Calculations on Ni2ZnSb (space group Fm-3m, cubic) with r2SCAN yield a volume of 13.6 A^3/atom.
With SevenNet-0 (machine-learned potential), we obtain for Mg2VTaN4 (space group P2/m, monoclinic) a volume of 10.2 A^3/atom.
Calculations on ordered Cd0.5Zn0.5Te (space group R3m, rhombohedral) with PBEsol yield a lowest optical phonon frequency at Γ (imaginary shown as negative) of 24.93 cm-1 and a lattice thermal conductivity perpendicular to the c axis at 300 K of 4.471 W/(m·K). In the lab, Cd0.5Zn0.5Te (alloy, F-43m) shows a thermal conductivity of 2.473 W/(m K) (295 K, photopyroelectric diffusivity and effusivity).
Calculations on BaSr3Ti4O12 (space group I4mm, tetragonal) with r2SCANh yield an optical permittivity ε_opt of 5.12, a lowest optical phonon frequency at Γ of -67 cm-1 and a wavenumber of the highest vibrational mode at the Brillouin zone center with TO–LO splitting of 809 cm-1.
With r2SCAN, we obtain for CsSnF3 (space group Pnma, orthorhombic) a square root of the per-axis mean-square displacement (MSD) of Cs at 298 K of 0.166 angstrom, a square root of the per-axis mean-square displacement (MSD) of Sn at 298 K of 0.144 angstrom and a square root of the per-axis mean-square displacement (MSD) of F at 298 K of 0.187 angstrom.
Calculations on Sr2Pd3Zn4Ga (space group P-4m2, tetragonal) with r2SCAN yield a shear modulus of 18.3 GPa, an elastic modulus (E) of 50.7 GPa, a ν of 0.39, a volumetric mass density of 6.90 g/cm³, a bulk modulus of elasticity of 73.2 GPa and an elastic anisotropy index Aᵁ of 1.7.
With HSE06, we obtain for C16H11Cl2CuN3O2 (space group P-1, triclinic) a computed minimum vertical gap between the valence and conduction bands of 3.29 eV.
With HSE06+SOC, we obtain for Si0.71875Ge0.21875Sn0.0625/Ge on Ge(001) a CBM of Ge relative to Si0.71875Ge0.21875Sn0.0625 of 0.447 eV, a VBM of Si0.71875Ge0.21875Sn0.0625 relative to Ge of -0.374 eV, a computed E_g(Si0.71875Ge0.21875Sn0.0625) of 0.643 eV and a computed E_g(Ge) of 0.716 eV.
Calculations on MgCoSb6 (space group P-3m1, trigonal) with r2SCAN+rVV10 yield a volumetric mass density of 6.70 g/cm³, an energy relative to competing phases of 224 meV atom⁻¹, a cohesion energy of 2.90 eV atom⁻¹ and a density of states at the Fermi energy of 0.27 per eV per atom.
Calculations on the (100) surface of Ti2PtGa (space group I4/mmm) with r2SCAN yield an E_vac − E_F of 3.95 eV.
Calculations on YNi3/AlP(001) with r2SCAN yield an interfacial energy γ of 0.16 J/m^2.
With r2SCAN, we obtain for LaTeF (space group P4/nmm, tetragonal) a conduction-band density-of-states effective mass of 0.54 mₑ, a N_C (300 K) of 9.9e+18 per cm³, an energy of the next conduction band above the lowest one of 0.65 eV, a hole effective mass m_p* of 0.55 mₑ, a valence-band density-of-states effective mass of 1.3 mₑ and a N_v at 300 K of 3.9e+19 per cm³.
With r2SCAN+U, we obtain for Ni9O10 (space group P-1) a square root of the per-axis mean-square displacement (MSD) of Ni at 0 K of 0.037 angstrom and a square root of the per-axis mean-square displacement (MSD) of O at 0 K of 0.052 angstrom.
With r2SCAN+rVV10, we obtain for C3H10NI (space group P21/m) a computed band-gap energy of 5.14 eV.
Calculations on Sr3LaP3 (space group P213, cubic) with r2SCAN+rVV10 yield a shear modulus of 29.5 GPa, an elastic modulus (E) of 73.5 GPa, a ν of 0.24, a volumetric mass density of 4.25 g/cm³, a bulk modulus of elasticity of 48.0 GPa and an elastic anisotropy index Aᵁ of 0.34.
Calculations on Nb3As2Te2 (space group P-3m1, trigonal) with isotropic Eliashberg theory in r2SCAN yield a T_c (iso. Eliashberg, r2SCAN) of 4.7 K.
With r2SCAN, we obtain for the 193Ir Mössbauer spectrum of IrZn2Ga (space group P63/mmc) an Ir IS vs. Ir metal of 0.35 mm/s.
Calculations on BiMnS2Cl (space group Pnma, orthorhombic) with r2SCAN yield an energy above the ground-state hull of 0.0 meV atom⁻¹, a cohesion energy of 3.49 eV atom⁻¹, a volumetric mass density of 5.34 g/cm³ and an E_form (SOC) of -0.881 eV atom⁻¹.
Calculations on AgCu2I4 (space group P-42m, tetragonal) with HSE06 yield a lowest optical phonon frequency at Γ (imaginary shown as negative) of 42.66 cm-1.
With MACE-MPA-0 (machine-learned potential), we obtain for L12 Ni3Fe (space group Pm-3m, cubic) (+2.4% biaxial strain parallel to (001)) a lowest optical phonon frequency at Γ (imaginary shown as negative) of 170.6 cm-1.
With PBEsol, we obtain for Sc2SiGeO7 (space group Cm, monoclinic) (-2.25% biaxial strain parallel to (001)) a lowest optical phonon frequency at Γ (imaginary shown as negative) of 121.8 cm-1, an average ε_∞ of 3.743 and an orientationally averaged refractive index in the long-wavelength limit of 1.935.
Calculations on HfMo3 (space group Immm, orthorhombic) with r2SCAN yield an interband imaginary permittivity ε″ at 0.5 eV of 73, an interband imaginary permittivity ε″ at 0.75 eV of 58, an interband imaginary permittivity ε″ at 1 eV of 50, an interband imaginary permittivity ε″ at 1.25 eV of 46, an interband imaginary permittivity ε″ at 1.5 eV of 37 and an interband imaginary permittivity ε″ at 2 eV of 31.
Calculations on Sr3TbRhO6 (space group R-3c) with r2SCAN yield a hole effective mass in the ab plane of 4.6 mₑ and an effective hole mass along the crystallographic c axis of 5.2 mₑ.
Calculations on the monoclinic MoO2(10-1)/zinc-blende BN(110) interface with r2SCAN+rVV10 with HSE06 band edges (remark: this method failed a lab check: a barrier's change between two metals on one substrate) yield a Schottky barrier Φ_n of 4.22 eV and a Schottky barrier Φ_p of 1.57 eV.